F5Mn3O (Cmmm) by r2SCAN meta-GGA -> mean atomic volume 12 Å³/atom
CMn2Os3 (P-6m2) by r2SCAN meta-GGA -> mean atomic volume 12 Å³/atom
BC3Hf4 (Pm-3m) by r2SCAN meta-GGA -> mean atomic volume 13 Å³/atom
HfI2S2 (P-1) by rev-vdW-DF2 -> mean atomic volume 30 Å³/atom
GeLi4Se4 (Cmcm) by r2SCAN meta-GGA -> mean atomic volume 22 Å³/atom
EuPd2Sb2 (P4/nmm) by r2SCAN meta-GGA -> mean atomic volume 23 Å³/atom
Ba2YPtO6 (Fm-3m) by r2SCAN meta-GGA -> mean atomic volume 15 Å³/atom
Na3Pu2S6Zr (C2/m) by r2SCAN meta-GGA -> mean atomic volume 23 Å³/atom
Mg3Sc4Sn (R-3m) by r2SCAN meta-GGA -> mean atomic volume 23 Å³/atom
AgPd15Sn4 (P4/mmm) by PET-OMat-S (machine-learned potential) -> mean atomic volume 16 Å³/atom
CaNiGeH (P4/nmm) by r2SCAN meta-GGA -> mean atomic volume 15 Å³/atom; vs experiment: volume = 15.56 Å³/atom (diffraction)
Al9Ca2Ni3 (C2/c) by r2SCAN meta-GGA -> mean atomic volume 16 Å³/atom
CuLa2Ru2 (Immm) by r2SCAN meta-GGA -> mean atomic volume 21 Å³/atom
LaEuPt2 (Amm2) by r2SCAN meta-GGA -> mean atomic volume 25 Å³/atom
AgBr4CdRb (P21/m) by r2SCAN+rVV10 -> mean atomic volume 32 Å³/atom
BaSnTe2 (P21/c) by r2SCAN+rVV10 -> mean atomic volume 37 Å³/atom
FeNb8Rh23 (P4/mmm) by GGA-PBEsol -> mean atomic volume 14 Å³/atom
Ba3Mn2O5 (Immm) by r2SCAN meta-GGA (remark: not the ground state) -> mean atomic volume 16 Å³/atom
O8P2SmTb (I-4m2) by r2SCAN meta-GGA -> mean atomic volume 12 Å³/atom
Hf2NbC2 (C2/c) by r2SCAN meta-GGA -> mean atomic volume 14 Å³/atom
Ca3Zn (Pnma) by MACE-MPA-0 (machine-learned potential) -> mean atomic volume 34 Å³/atom
CdHg2O6S (P-1) by r2SCAN meta-GGA -> mean atomic volume 15 Å³/atom; vs experiment: volume = 14.59 Å³/atom (diffraction)
Ta3RhBe8 (P3m1) by r2SCAN meta-GGA -> mean atomic volume 11 Å³/atom
Mg6GeO8 (Fm-3m), -3% biaxial strain in the (001) plane by rigid-ion Morse (force field) -> mean atomic volume 10 Å³/atom